We ran HSE06 hybrid DFT on monoclinic F$_{5}$KLuNa (#12) and found that its theoretical minimum direct band gap is 8.56 eV.
When pyrite-type osmium disulfide (#205) is calculated with DFT (PBEsol), the volume per atom is 14.7 Å³/atom. Experiment gives it a volume of 14.79 Å³/atom (diffraction).
When rhombohedral PtRhTe$_{3}$ (#166) is calculated with r2SCAN+rVV10, the total magnetic moment per atom is 0.00 Bohr magnetons per atom.
When rhombohedral INbSe (#160) is calculated with r2SCAN+rVV10, the theoretical density is 6.23 g/cm^3, the energy relative to competing phases is -27 meV atom⁻¹ and the cohesive energy (E$_{coh}$) is 4.56 eV/atom.
When orthorhombic CoCuGa$_{2}$Mn$_{4}$ (#31) is calculated with r2SCAN meta-GGA, the maximum local magnetic moment is 3.67 Bohr magnetons, the J$_{s}$ is 0.00 T, the magnitude of the spin polarization at the Fermi level is 0.0 % and the lowest energy among non-FM spin configurations, referenced to FM is -75 meV per magnetic atom.
When tetragonal KLiTe (#129) (-1% uniaxial strain along [001]) is calculated with HSE06 hybrid DFT, the theoretical band gap E$_{g}$ is 3.30 eV.
When orthorhombic gallium dichloride (#52) is calculated with r2SCAN+rVV10, the total magnetic moment per atom is 0.00 Bohr magnetons per atom.
We ran RPBE on hexagonal MoN$_{2}$Ta (#194) and found that its volume per atom is 10.7 Å³/atom.
When orthorhombic Na$_{2}$PtSe$_{2}$ (#36) is calculated with r2SCAN meta-GGA, the total magnetic moment per atom is 0.00 Bohr magnetons per atom.
When rhombohedral BInPSb (#160) (+1.5% biaxial strain in the (0001) plane) is calculated with r2SCAN+rVV10, the theoretical minimum direct energy gap is 0.672 eV.
We ran DFT-LDA on trigonal Al$_{2}$AsIn$_{2}$P$_{3}$ (#156) and found that its formation energy from the elements is -0.37 eV/atom.
We ran r2SCAN+U on rhombohedral Fe$_{2}$HfMnO$_{6}$ (#146) and found that its total magnetic moment per atom is 0.50 Bohr magnetons per atom.
When trigonal AlGaN$_{2}$ (#156) is calculated with DFT (PBEsol), the formation energy from the elements is -1.07 eV/atom.
We ran r2SCAN meta-GGA on trigonal H$_{3}$LuNTh (#156) and found that its total magnetic moment per atom is 0.00 Bohr magnetons per atom.
When B2 RuTi is calculated with r2SCAN meta-GGA (remark: without LO-TO splitting), the top zone-centre optical mode is 228 1/cm.
When orthorhombic AgCa$_{2}$Si$_{3}$ (#69) is calculated with r2SCAN meta-GGA, the fraction of incident solar radiation absorbed by a flat surface is 58 %, the plasmonic quality factor −ε$_{1}$/ε$_{2}$ at 300 nm is 0.23, the reflectance R at λ = 300 nm is 50 % and the luminous transmittance in daylight (10 nm film) is 27 %.
We ran r2SCAN+rVV10 on trigonal As$_{2}$Cd$_{2}$Eu (#164) and found that its Wulff shape elongation is 1, its Wulff shape flatness is 1.05, its average surface energy γ$_{avg}$ of the Wulff particle is 0.64 J m-2, its formation energy of a 5 nm nanoparticle is -0.641 eV/atom and its area fraction of {0001} facets in the Wulff shape is 16 %.
When monoclinic SeTe$_{2}$ (#5) is calculated with an independent-particle absorption spectrum (r2SCAN, shifted to G0W0's gap), the absorption coefficient at 1064 nm is 3.36 per μm, the double refraction for 1064 nm light is 1.419, the real part of the complex refractive index at 1064 nm is 5.46 and the theoretical optical absorption edge minus bandgap is 0.08 eV.
We ran r2SCAN meta-GGA on cubic Ru$_{2}$S$_{4}$Si (#227) and found that its theoretical density is 5.05 g/cm^3, its energy relative to competing phases is 294 meV atom⁻¹ and its cohesive energy (E$_{coh}$) is 4.57 eV/atom.
When trigonal indium selenide bromide (#156) is calculated with r2SCAN+rVV10, the volume per atom is 31.7 Å³/atom.
We ran HSE06 hybrid DFT on AgCuF5 (P-1) and found that its formation energy from the elements is -1.36 eV/atom.
When Tl5Se4 (P-3m1) is calculated with r2SCAN with the coupling to phonons, the r2SCAN Sommerfeld coefficient is 9.39 mJ/(mol K²).
When cubic sodium hexafluorophosphate (#225) (+3% biaxial strain in the (001) plane) is calculated with r2SCAN meta-GGA (remark: doubtful), the lattice strain perpendicular to the (001) planes is -0.435 %.
We ran r2SCAN+rVV10 on PbTi2SnO6 (R3) and found that its formation energy from the elements is -2.58 eV/atom.
When cubic GdMgPd$_{2}$ (#225) is calculated with DFT (PBE), the theoretical band gap E$_{g}$ is 0.00 eV.
When orthorhombic CsTe$_{3}$TmZn (#63) is calculated with DFT (PBE), the theoretical density is 5.61 g/cm^3 and the energy relative to competing phases is -28 meV atom⁻¹. When it is measured, the density is 5.955 g/cm³ (orthorhombic, 153 K, calculated from X-ray cell).
We ran r2SCAN+rVV10 on monoclinic B$_{4}$BeLiN$_{5}$ (#15) and found that its theoretical density is 2.12 g/cm^3, its energy relative to competing phases is 29 meV atom⁻¹ and its cohesive energy (E$_{coh}$) is 6.25 eV/atom.
We ran r2SCAN meta-GGA on Hg2SnF6 (P-1) and found that its theoretical density is 7.05 g/cm^3 and its cohesive energy (E$_{coh}$) is 3.18 eV/atom.
We ran DFT (PBE) on trigonal F$_{6}$Mn$_{2}$Ni (#162) and found that its theoretical density is 4.20 g/cm^3, its energy relative to competing phases is 92 meV atom⁻¹ and its cohesive energy (E$_{coh}$) is 4.25 eV/atom.
When Li8PbO6 (R-3) is calculated with a calculation of effective masses (r2SCAN on HSE06's structure, without spin-orbit coupling), the hole effective mass in the lightest direction is 2.07 m0, the highest hole effective mass in any crystal direction is 5.52 m0, the energy separation between the highest and second-highest valence bands at the VBM k-point is 0.20 eV, the minimum energy separation to the next conduction band for states near the CBM is 4.47 eV and the smallest separation ΔE$_{min}$ to the next band for near-edge hole states is 0.00 eV.
We ran r2SCAN meta-GGA on hexagonal BaPb$_{2}$Rh$_{3}$ (#183) (no spin) and found that its theoretical density is 10.68 g/cm^3, its cohesive energy (E$_{coh}$) is 4.31 eV/atom and its Fermi-level density of states is 0.44 per eV per atom.
We ran r2SCAN meta-GGA on cubic tungsten trioxide (#227) and found that its optical dielectric constant is 5.34, its lowest zone-center optical phonon frequency is -174 1/cm and its frequency of the highest optical mode at the Γ point (LO–TO splitting included) is 986 1/cm. Measurements on WO3 (P21/c) find an electronic permittivity of 5 (300 K).